Measured properties

Experiments find that MnSbNi2 (Fm-3m, 16 atoms per cell) has a unit-cell volume of 216 Å³. Experiments find that CeB2Ru2 (F222, Z = 8, diffraction) has a unit-cell volume of 589 Å³. Experiments find that NaC6O6N2H5 (C2, Z = 4, 203 K, diffraction) has a unit-cell volume of 804 Å³. Experiments find that BaZn2P2O8 (P21/c, 52 atoms per cell, diffraction) has a unit-cell volume of 768 Å³. Experiment gives Cs3BiP4PbO14 (P212121, Z = 4, 293 K, diffraction) a unit-cell volume of 1610 Å³. Experiments find that InPH5NO5 (P43212, 104 atoms per cell, diffraction) has a unit-cell volume of 989 Å³. Experiment gives C14H10N4O6Zn (P-1, 35 atoms per cell, 150 K, diffraction) a unit-cell volume of 378 Å³. Experiments find that CeSnPt (Pnma, 12 atoms per cell, powder, X-ray diffraction) has a unit-cell volume of 277 Å³. Experiment gives AuBe (B20 (FeSi type), P213, 8 atoms per cell, 300 K, powder X-ray diffraction) a unit-cell volume of 101 Å³. Experiment gives KCl (sylvite, Fm-3m, Z = 4) a unit-cell volume of 249 Å³. Experiments find that MnAl2O4 (galaxite, spinel, Fd-3m, 56 atoms per cell, 298 K, X-ray diffraction) has a unit-cell volume of 563 Å³. Experiments find that K2GeF6 (P63mc, Z = 2) has a unit-cell volume of 262 Å³. Experiment gives EuFBr (matlockite type (PbFCl), P4/nmm, 6 atoms per cell, single crystal, single-crystal X-ray diffraction) a unit-cell volume of 130 Å³. Experiment gives RbLiMo3O10 (Pnma, Z = 4, 296 K, diffraction) a unit-cell volume of 875 Å³. Experiments find that CsI (Pm-3m, 2 atoms per cell, 293 K, X-ray powder diffraction) has a unit-cell volume of 95 Å³. Experiment gives Hg3Bi2S2Cl8 (C2/m, Z = 2, 293 K, diffraction) a unit-cell volume of 792 Å³. Experiment gives KSb3O5 (P21/c, 36 atoms per cell, diffraction) a unit-cell volume of 662 Å³. Experiments find that Re2C (P63/mmc, 6 atoms per cell, powder XRD) has a unit-cell volume of 69 Å³. Experiment gives RbC4O3N2H4Br (P21/c, 60 atoms per cell, 293 K, diffraction) a unit-cell volume of 809 Å³. Experiments find that H7C6SN (P-1, 60 atoms per cell, 293 K, diffraction) has a unit-cell volume of 634 Å³. Experiment gives GeAs4Te7 (trigonal, P-3m1, Z = 1, metastable compound) a unit-cell volume of 334 Å³. Experiment gives Na2Sr7Al6F34 (C2/m, 98 atoms per cell, diffraction) a unit-cell volume of 1240 Å³. Experiments find that K2CdO2 (Pbcn, Z = 4, diffraction) has a unit-cell volume of 384 Å³. Experiments find that C12H24Cl2N6S3Zn (R3, hexagonal axes, 144 atoms per cell, 293 K, diffraction) has a unit-cell volume of 1700 Å³. Experiments find that RbSm2Ag3Se5 (Cmcm, 44 atoms per cell, 153 K, diffraction) has a unit-cell volume of 1150 Å³. Experiments find that MgZn2 (hexagonal, P63/mmc, 12 atoms per cell, rod precipitate in Mg alloy) has a unit-cell volume of 199 Å³. Experiment gives La2O3 (cubic, Ia-3, Z = 16, powder, 298 K, minority phase in V-Fe-Ti-Cr-La alloy, 2 at% La, XRD Rietveld refinement) a unit-cell volume of 1440 Å³. Experiment gives C3H7O2N (P212121, Z = 4, 286 K, diffraction) a unit-cell volume of 462 Å³. Experiment gives Ce3TaCl3O6 (P63/m, Z = 2, diffraction) a unit-cell volume of 403 Å³. Experiment gives TbAs (NaCl type, Fm-3m, 8 atoms per cell) a unit-cell volume of 198 Å³. Experiments find that Co2P2O7 (P21/c, 22 atoms per cell, diffraction) has a unit-cell volume of 241 Å³. Experiments find that Ba3ScCO3F7 (Cmcm, 60 atoms per cell, diffraction) has a unit-cell volume of 926 Å³.